First-principles data

When ordered CdS0.5Se0.5 (R3m) is calculated with r²SCAN, the average volume per atom is 27.1 Å^3/atom.
We ran r²SCAN on KNa2TlBrCl3 (Pm) (+3% biaxial strain in the (001) plane) and found that its average volume per atom is 28.8 Å^3/atom.
We ran GFN1-xTB (tight binding) on ZrSe3 (Cmcm) (-1% biaxial strain in the (010) plane) (remark: doubtful: it relaxed to a cell whose proportions differ from the given one's by over 8%) and found that its average volume per atom is 21.4 Å^3/atom. In experiments on unstrained ZrSe3 (P21/m), the volume is 23.89 Å³/atom (diffraction).
We ran r2SCAN+U+rVV10 on MnGa2Cl8 (C2/m) and found that its average volume per atom is 25.9 Å^3/atom.
When CaPbGeCl6 (P42nm) is calculated with r2SCAN+rVV10, the average volume per atom is 28.9 Å^3/atom.
We ran r²SCAN on Ag4SeF2 (I4/mmm) and found that its average volume per atom is 20.7 Å^3/atom.
When TlAg2OsCl8 (P-1) is calculated with r2SCAN+rVV10, the average volume per atom is 24.2 Å^3/atom.
We ran r²SCAN on fcc Sn and found that its average volume per atom is 27.3 Å^3/atom. In the lab, Sn (I41/amd) shows a volume of 27.06 Å³/atom (298 K, diffraction).
When InSiTe3 (P-31m) is calculated with r2SCAN+rVV10, the average volume per atom is 31.3 Å^3/atom.
We ran r²SCAN on TiRhIrGe (I-4m2) and found that its average volume per atom is 14.2 Å^3/atom.
We ran HSE06+D3 on rhombohedral MoS2 and found that its average volume per atom is 17.6 Å^3/atom. In experiments on MoS2 (R3m), the volume is 17.68 Å³/atom (diffraction).
We ran HSE06 on Ca3Al2Sn2SiO12 (I41/acd) and found that its average volume per atom is 11.8 Å^3/atom.
We ran r2SCAN+rVV10 on AlPSe4 (I-4) and found that its average volume per atom is 25.9 Å^3/atom.
When Pd5GaAs (P4/mmm) is calculated with r²SCAN, the average volume per atom is 15.4 Å^3/atom.
When MgPtMoO6 (P-1) is calculated with r²SCAN, the average volume per atom is 10.9 Å^3/atom.
We ran r²SCAN on K2Sr(SO4)2 (R-3m) and found that its average volume per atom is 13.8 Å^3/atom.
When zinc-blende ZnSe (F-43m) is calculated with LDA, the average volume per atom is 21.7 Å^3/atom. Measurements on ZnSe (F-43m) find a volume of 22.55 Å³/atom (diffraction).
When Li6Cu5AuAs2OCl2 (P4/mmm) is calculated with SCAN, the average volume per atom is 14.0 Å^3/atom.
When BaSrCdB2O6 (Cm) is calculated with r²SCAN, the average volume per atom is 13.0 Å^3/atom.
We ran r²SCAN on Fr4AgAu3S4 (C2/m) and found that its average volume per atom is 35.8 Å^3/atom.
We ran PBEsol on KAgTe (P-6m2) and found that its average volume per atom is 31.5 Å^3/atom.
When BiScS3 (R3c) is calculated with r²SCAN, the average volume per atom is 24.0 Å^3/atom.
We ran r²SCAN on Mg2MnAu3Sb3 (Imm2) and found that its average volume per atom is 22.4 Å^3/atom.
We ran r²SCAN on VNi9Sn2 (P4/mmm) and found that its average volume per atom is 12.0 Å^3/atom.
When InSiO3 (P-31m) is calculated with r²SCAN, the average volume per atom is 13.3 Å^3/atom.
When K3Nd(PO4)2 (P21/m) is calculated with r²SCAN, the average volume per atom is 14.3 Å^3/atom.
When Hf3S3Se2Te (P3m1) ((0001) in-plane biaxial strain of +0.75%) is calculated with rev-vdW-DF2, the average volume per atom is 24.6 Å^3/atom.
When cubic Laves phase NbCo2 (uniaxial strain ε = +2% along [111]) is calculated with PBEsol, the average volume per atom is 12.3 Å^3/atom. In experiments on unstrained NbCo2 (Fd-3m), the volume is 12.95 Å³/atom (diffraction).
When LaTaON2 (P1) is calculated with r²SCAN, the average volume per atom is 13.3 Å^3/atom.
We ran r²SCAN on SrCu2P2 (I4/mmm) and found that its average volume per atom is 16.6 Å^3/atom.
When BaCuSi2P3 (P21/m) is calculated with r²SCAN, the average volume per atom is 21.8 Å^3/atom.
When N (P-1) (+0.75% uniaxial strain along [010]) is calculated with rev-vdW-DF2, the average volume per atom is 20.4 Å^3/atom.